Computed values

r2SCAN + SOC predicts that potassium palladium hydride (K₂PdH₄) (I4/mmm, #139) has a spin splitting ΔE_VB of 0.00 meV, a valence-band spin-splitting constant of 0.00 eV Å, a SOC-induced conduction-band spin splitting of 0.00 meV and a CB spin-splitting coefficient α of 0.00 eV Å.
DFT (PBEsol) gives magnesium boride (MgB₄) (Pnma, #62) an elastic shear modulus of 113 GPa and an elastic modulus (E) of 275 GPa.
DFT (r2SCAN) predicts that lanthanum technetium silicide (LaTcSi) (P4/nmm, #129) has a calculated density of 6.68 g cm⁻³, an energy relative to competing phases of -18 meV/atom, an E_coh per atom of 5.59 eV per atom and a density of states at the Fermi level of 0.53 per eV per atom.
r2SCAN with HSE06's shift gives amorphous Te₃₂Sb₂₈Se₂₁Ge₁₉ (remark: a learned potential made the glass) a n at 1550 nm of 4.509.
r2SCAN+rVV10 gives cubic MgTe₂(100) with an orthorhombic Cu₂GeTe₃(010) overlayer (remark: this method failed a lab check: work of separation) an ideal work of separation (W_sep) of 0.285 J m-2.
DFT (r2SCAN) gives γ-brass Au₅Zn₈ a ΔE_f of -0.18 eV per atom.
DFT (r2SCAN) predicts that calcium germanide (CaGe₃) (I4/mmm, #139) has a cell volume per atom of 20.8 Å³ per atom.
hybrid DFT (HSE06) predicts that SnTa₂TeO₁₀ (P1, #1) (temperature: 300) has a HSE06 κ_ph(300 K) along the crystallographic c axis from the Peierls–Boltzmann equation of 14.35 W m⁻¹ K⁻¹.
DFT (r2SCAN) predicts that thallium zinc ruthenium fluoride (Tl₂Zn₃RuF₁₂) (R3̄m, #166) has an average partial charge on thallium by Bader partitioning of 0.91 e, an average partial charge on zinc by Bader partitioning of 1.53 e, an average partial charge on ruthenium by Bader partitioning of 2.21 e and an average partial charge on fluorine by Bader partitioning of -0.72 e.
DFT (r2SCAN) predicts that intermetallic YAg₄Ga₂ (Cmmm, #65) has a Bader volume averaged over Y sites of 17.2 Å3, a Bader volume averaged over Ag sites of 19.3 Å3 and a Bader volume averaged over Ga sites of 19.0 Å3.
r2SCAN shifted to the HSE06 gap predicts that SrB₂O₄ (Cccm, #66) has an absorption threshold for vertical transitions at α = 1 μm⁻¹ of 7.01 eV, a theoretical absorption threshold measured from the band-gap energy of 0.19 eV, an absorption threshold for vertical transitions at α = 10 μm⁻¹ of 9.88 eV, a 589 nm absorption coefficient due to k-conserving transitions of 0.00 per μm and an ideal solar cell efficiency η (thickness L = 0.5 μm, direct absorption) of 0.0 %.
OFR2 gives PdTe2 (P-3m1) a cell volume per atom of 24.2 Å³ per atom. As measured, PdTe2 (P-3m1) has a volume of 23.90 Å³/atom (113 K, diffraction).
DFT (r2SCAN) predicts that yttrium cobalt silicide (Y₂Co₃Si) (R3̄m, #166) has a real part of the dielectric function at 633 nm of -2.4 and an Im(ε) at 633 nm of 18.
DFT (r2SCAN) gives platinum antimonide (Pt₃Sb₂) (P3̄m1, #164) a R at λ = 450 nm of 53 %, a R at λ = 550 nm of 56 %, a R at λ = 633 nm of 62 % and a R at λ = 650 nm of 63 %.
DFT (r2SCAN) gives Sc2Pd4GeSi (Amm2) an elastic constant C11 of 285 GPa, an elastic constant C12 of 113 GPa, an elastic constant C13 of 75.8 GPa, an elastic constant C22 of 173 GPa, an elastic constant C23 of 140 GPa and an elastic constant C33 of 209 GPa.
hybrid DFT (HSE06) predicts that indium aluminum antimonide (InAlSb₂) (P3m1, #156) (biaxially strained by -0.75% in the (0001) plane) has a theoretical band gap of 1.09 eV.
r2SCAN+rVV10 shifted to the HSE06 gap gives C₅H₃N₃OS (C2/c, #15) an absorption threshold for vertical transitions at α = 1 μm⁻¹ of 3.57 eV, a theoretical absorption threshold measured from the band-gap energy of 0.24 eV, an absorption threshold for vertical transitions at α = 10 μm⁻¹ of 3.70 eV, a 589 nm absorption coefficient due to k-conserving transitions of 0.00 per μm and an ideal solar cell efficiency η (thickness L = 0.5 μm, direct absorption) of 0.9 %.
r2SCAN+rVV10 predicts that cubic ZnSe(110) with an orthorhombic Al₂TiO₅(010) overlayer has an ideal work of separation (W_sep) of 0.370 J m-2, a shortest nearest-neighbour distance across the interface of 2.09 Å and an interface dipole Δ of 0.331 eV.
DFT (r2SCAN) predicts that a Ruddlesden-Popper K₃Cu₂F₇(001) slab (F-terminated, with K beneath) has a surface formation energy of 0.21 J m-2.
r2SCAN+rVV10 gives C24H24MnN6O4 (P-1) a total magnetic moment per atom of 0.00 μ_B/atom.
HSE06 + SOC gives GaAs0.0625Sb0.9375/In0.75Al0.25As on InP(001) a conduction-band edge of In₀.₇₅Al₀.₂₅As above that of GaAs₀.₀₆₂₅Sb₀.₉₃₇₅ of -0.668 eV, a valence-band edge of GaAs₀.₀₆₂₅Sb₀.₉₃₇₅ above that of In₀.₇₅Al₀.₂₅As of 0.858 eV, a theoretical band gap E_g of GaAs₀.₀₆₂₅Sb₀.₉₃₇₅ of 0.688 eV and a theoretical band gap E_g of In₀.₇₅Al₀.₂₅As of 0.878 eV.
DFT (r2SCAN) predicts that intermetallic TiMo₃ (P2₁/m, #11) has an EFG V_zz (Ti) of -0.50 ×10²¹ V/m², a Ti-site field-gradient asymmetry parameter of 0.27, a Ti NQCC (absolute value) of 2.99 MHz and a maximum titanium nuclear quadrupole resonance (NQR) frequency of 0.636 MHz.
r2SCAN+rVV10 gives C14H12N4O5 (P-1) an average partial charge on carbon by Bader partitioning of 0.20 e, an average partial charge on hydrogen by Bader partitioning of 0.12 e, an average partial charge on oxygen by Bader partitioning of -0.64 e and an average partial charge on nitrogen by Bader partitioning of -0.26 e.
hybrid DFT (HSE06) predicts that Zr6Cr3Ir2Pd (Cmmm) has an average DOS within approximately ±0.4 eV of the Fermi level of 0.535 states/eV per atom, a spin polarisation in the vicinity of the Fermi level of -34.70 % and a largest local spin magnetic moment μ_spin of 3.168 μB.